| Formula | Space group | Theory | Result | experiment |
|---|---|---|---|---|
| RhInF6 | R-3 | r²SCAN | max. phonon frequency 624 cm^-1; highest LO phonon frequency at Γ 624 cm^-1; centroid of the phonon DOS 298 cm^-1; Debye characteristic temperature from the first moment of the phonon spectrum 572 K; largest frequency gap in the phonon band structure 103 cm^-1; vibrational zero-point energy 55.4 meV atom⁻¹ | - |
| Cs2V2O6·H2O | Pbcm | r²SCAN | max. phonon frequency 3542 cm^-1; highest LO phonon frequency at Γ 3542 cm^-1; centroid of the phonon DOS 544 cm^-1; Debye characteristic temperature from the first moment of the phonon spectrum 1043 K; largest frequency gap in the phonon band structure 1836 cm^-1; vibrational zero-point energy 101.1 meV atom⁻¹ | - |
| Nb4NiSi | P4/mcc | r²SCAN | max. phonon frequency 442 cm^-1; centroid of the phonon DOS 208 cm^-1; Debye characteristic temperature from the first moment of the phonon spectrum 400 K; largest frequency gap in the phonon band structure 0 cm^-1; vibrational zero-point energy 38.7 meV atom⁻¹; specific heat at constant volume at 298 K 0.297 J/g·K | Debye temperature 415 K (calorimetric, heat capacity) |
| CrAsTe | P213 | r²SCAN | max. phonon frequency 254 cm^-1; centroid of the phonon DOS 168 cm^-1; Debye characteristic temperature from the first moment of the phonon spectrum 322 K; largest frequency gap in the phonon band structure 46 cm^-1; vibrational zero-point energy 31.2 meV atom⁻¹; specific heat at constant volume at 298 K 0.277 J/g·K | - |